DFT results

Q: What does rVV10 give for In2SnF4 [I4/mmm]?
A: The V/N is 19.3 Å³ per atom.

Experiment gives NH5SnPO4F (Pnma) a volume of 10.47 Å³/atom (diffraction).
Task: estimate the r2SCAN+rVV10 result for NH5SnPO4F [#62].
Answer: V/N 10.0 Å³ per atom

Task: estimate the r2SCAN meta-GGA result for Sr2Pt4Ga3Sb (strontium platinum gallium antimonide) [#115].
Answer: spectral width of the hyperbolic regime 0.00 eV and mean interband ε″ (800–2500 nm) 37

Experiment gives Cs2TeBr6 (Fm-3m) a volume of 35.85 Å³/atom (diffraction).
Q: What does DFT (PBEsol) give for vacancy-ordered double perovskite Cs2TeBr6 [Fm-3m]?
A: The V/N is 35.7 Å³ per atom.

Q: What does r2SCAN + spin-orbit coupling give for holes in Cs3BP2 [C2/c]?
A: The Seebeck coefficient S at T = 600 K and doping concentration 1e+18 cm⁻³ is 788 μV/K, the Seebeck coefficient S at T = 600 K and doping concentration 1e+19 cm⁻³ is 590 μV/K, the Seebeck coefficient S at T = 600 K and doping concentration 1e+20 cm⁻³ is 392 μV/K and the Seebeck coefficient S at T = 600 K and doping concentration 1e+21 cm⁻³ is 194 μV/K.

Q: What does r2SCAN+rVV10 give for C10H10N4O2 [#15]?
A: The band gap pressure coefficient is -101 meV/GPa, the computed dE_g/d ln V is 1.09 eV, the computed hydrostatic deformation potential of the lowest direct gap (dE/d ln V) is 0.95 eV and the K is 10.8 GPa.

Task: estimate the DFT-LDA result for a (100)-oriented surface of BaAuSn3 intermetallic [#107] (thickness t = 7.5 Å) (remark: doubtful: it includes the strain energy of another functional's geometry).
Answer: surface energy per unit area 0.73 J/m²

Q: What does r2SCAN+rVV10 with HSE06 band edges give for the Pb(100)–single-layer MoTe2 interface (remark: this method failed a lab check: a barrier's change between two contacts, against spectra)?
A: The Schottky barrier height for electrons is 0.453 eV and the Schottky barrier height for holes is 0.922 eV.

Task: estimate the DFT (PBEsol) result for BaNaMg2In2 intermetallic [#164].
Answer: lowest Γ-point phonon frequency excluding acoustic modes (imaginary reported as negative) 56.41 1/cm, ρab (phonon-limited, 300 K) 46.15 μΩ cm, phonon-induced electrical resistivity in the c direction at 300 K 101.0 μΩ cm, electron-phonon coupling constant λ 0.651 and mean free path of electrons at 300 K 3.749 nm

Q: What does r2SCAN meta-GGA give for Cr3Pt [Pm-3n]?
A: The volume dependence of the magnetic moment, ∂ln m/∂ln V is 1.69 and the K is 121 GPa.

Q: What does r2SCAN+rVV10 give for Ba4IrAuBr2 (barium iridium gold bromide) [#10]?
A: The lightness in the CIE L*a*b* color space is 55, the CIELAB a* (+ red, − green) is 5, the CIELAB b* is -6 and the chroma in the CIE L*a*b* colour space is 8.

Task: estimate the HSE06 hybrid DFT result for La2PtAl3 intermetallic [#166] (at a pressure of 0.5 GPa) (remark: without LO-TO splitting).
Answer: highest optical phonon frequency at Γ 308 1/cm

Q: What does r2SCAN meta-GGA give for BaGaF5 [P212121]?
A: The energy above the ground-state hull is 0.0 meV per atom, the cohesion energy is 4.85 eV per atom and the ρ_calc is 5.14 g/cm3.

Q: What does r2SCAN meta-GGA give for LaMgAu2Ga intermetallic [#119]?
A: The shortest Au–Ga bond length is 2.69 Å, the shortest Mg–Au bond length is 2.69 Å and the shortest La–Au bond length is 3.30 Å.

Task: estimate the r2SCAN meta-GGA result for Sc3CoSi2 (scandium cobalt silicide) [#62].
Answer: total magnetic moment per atom 0.03 μ_B/atom

Q: What does r2SCAN meta-GGA give for BaAl2SiS6 [P1]?
A: The refractive index with the optical electric field at polar angle 36° from the z-axis and azimuthal angle −129° from the x-axis is 2.130, the refractive index with the optical electric field at polar angle 89° from the z-axis and azimuthal angle −38° from the x-axis is 2.155 and the refractive index with the optical electric field at polar angle 54° from the z-axis and azimuthal angle 52° from the x-axis is 2.182.